BaInNi4 (F-43m, no. 216), (100) surface plane, differently terminated by DFT (r2SCAN) → surface energy γ 0.92 J/m^2
Sr2Mg3Cd (R-3m) by DFT (r2SCAN) → electron-phonon resistivity at 300 K 21.3 μΩ·cm
F6LiMn2 (P321, no. 150) by r2SCAN+U → mean atomic volume 11.3 Å³ per atom
Ti (titanium) (P6/mmm, no. 191), uniaxial strain ε = +1% along [1-100] by DFT (PBEsol) → electron-phonon resistivity at 300 K 53.3 μΩ·cm [observed: unstrained Ti (α, hcp, P63/mmc): resistivity = 42 μΩ cm (293 K)]
Ca(IO3)2 (calcium iodate) (P-3, no. 147) by r2SCAN+rVV10 → crystallographic density D_x 4.92 g/cm3, decomposition energy (negative if stable) 40 meV atom⁻¹, cohesive energy 3.61 eV atom⁻¹ [observed: Ca(IO3)2 (monoclinic, P21/c): density = 4.52 g/cm³ (298 K)]
As2CaFeLi (Cmc21, no. 36) by DFT (r2SCAN) → hole effective mass in the heaviest direction 4.81 m_0, splitting between the top two valence bands at the VBM 0.03 eV, closest approach in energy of the next band to the lowest conduction band in the vicinity of the CBM 0.12 eV, minimum splitting between the top two valence bands near the VBM 0.00 eV, abs(E_c↑ − E_c↓) 0.00 eV, splitting between the spin-up and spin-down valence band maxima 0.00 eV
GeSi3 (P-4m2, no. 115) by DFT (PBEsol) → mean atomic volume 20.6 Å³ per atom
Ac3Cu2Ge4 (C2/m, no. 12) by DFT (r2SCAN) → theoretical bandgap energy 0.00 eV
Cs2InBiH2 (Imm2) by r2SCAN+rVV10 with independent particles and r2SCAN+rVV10's gap, at long wavelengths → static birefringence Δn (IPA) 0.611, zero-frequency IPA refractive index n(0) 2.64
Al3Pt2 (P-3m1, no. 164), -1.5% biaxial strain parallel to (0001) by DFT (PBEsol) → theoretical bandgap energy 0.00 eV
CuRbS (P63/mmc, no. 194), gap: HSE06, wavelength: 589, thickness: 500 by r2SCAN+rVV10 with independent particles and HSE06's gap, where absorption reaches 1 per μm → E(α = 1 μm⁻¹) 1.59 eV
C2MoW (P-6m2, no. 187) by DFT (PBEsol) → mean atomic volume 10.2 Å³ per atom
AgBiSe2 (silver bismuth diselenide) (R-3m, no. 166), at the lattice parameters of AgBiS2 by DFT-LDA → theoretical bandgap energy 0.00 eV [observed: unstrained AgBiSe2 (P-3m1): band gap = 0.6 eV (at an unstated temperature)]
β-elemental tin (I41/amd, no. 141), +0.8% biaxial strain parallel to (001) by PET-OMAD-S (machine-learned potential) (remark: without LO-TO splitting) → maximum zone-center phonon frequency (no LO-TO splitting) 124 cm-1 [observed: unstrained Sn (beta-Sn, body-centred tetragonal, I41/amd): highest zone-centre phonon = 125.1 cm⁻¹ (300 K, Raman scattering)]
Tm2PtO2S2Cl2 (P-3m1) by vdW-DF-cx → crystallographic density D_x 6.82 g/cm3, decomposition energy (negative if stable) 22 meV atom⁻¹
AsHgPTh (R3m, no. 160) by hybrid DFT (HSE06) → theoretical bandgap energy 1.25 eV
Al4CuLaSi2 (P4/mmm, no. 123) by r2SCAN with the coupling to phonons → electronic specific heat coefficient γ calculated with r2SCAN 9.58 mJ/(mol K²)
PS3Y4 (Pm-3m, no. 221) by DFT (PBEsol) → polycrystalline transverse sound velocity 3.507 km/s, Debye temperature (elastic) 422.2 K
HfMnH7 (R3m) by DFT (r2SCAN) → enthalpy of formation -0.17 eV atom⁻¹
Al3Ni2Ru (P-3m1, no. 164) by DFT-LDA → enthalpy of formation -0.67 eV atom⁻¹
NbV3 (Fm-3m, no. 225) by BLYP → electronic density of states near the Fermi level (within about 0.4 eV) 1.694 states/eV per atom, mixing energy relative to V and Nb in the Im-3m structure 48.13 meV atom⁻¹
Li2Au2In (P41212) by DFT (r2SCAN) → crystallographic density D_x 10.55 g/cm3, cohesive energy 2.92 eV atom⁻¹, DOS(E_F) 0.30 per eV per atom
trigonal trimagnesium diantimonide, uniaxial strain ε = -1.5% along [11-20] by DFT (r2SCAN) (remark: without LO-TO splitting) → maximum zone-center phonon frequency (no LO-TO splitting) 253 cm-1
anti-CdI2-type dititanium monoxide, -3% biaxial strain parallel to (0001) by PET-OMAD-S (machine-learned potential) → strain energy per atom 21.24 meV atom⁻¹, mean in-plane stress σ_∥ (positive = tensile) -9.652 GPa